Simulation summary

Cs3MnS4 (C2/c) by r²SCAN+rVV10 => maximum local magnetic moment 3.62 μ_B, J_s 0.00 T, magnitude of the spin polarization at the Fermi level 0.0 %, energy of the lowest non-ferromagnetic order relative to the ferromagnetic state -183.3 meV per magnetic atom
Cr3Sb2AsO12 (Cmmm) by r²SCAN+U => maximum local magnetic moment 2.42 μ_B, J_s 0.00 T, energy of the lowest non-ferromagnetic order relative to the ferromagnetic state -12 meV per magnetic atom
YMn6Sn6 (P6/mmm) by r²SCAN+rVV10 (remark: the magnetic order is undecided) => maximum local magnetic moment 3.66 μ_B, J_s 0.95 T, magnitude of the spin polarization at the Fermi level 52 %, energy of the lowest non-ferromagnetic order relative to the ferromagnetic state 2 meV per magnetic atom; vs experiment: ordered moment 2.26 μB (single crystal, for Mn, 3 K, saturation magnetization per Mn)
K12Fe24O41 (P-3m1) by r²SCAN+U (remark: the magnetic order is undecided) => maximum local magnetic moment 3.97 μ_B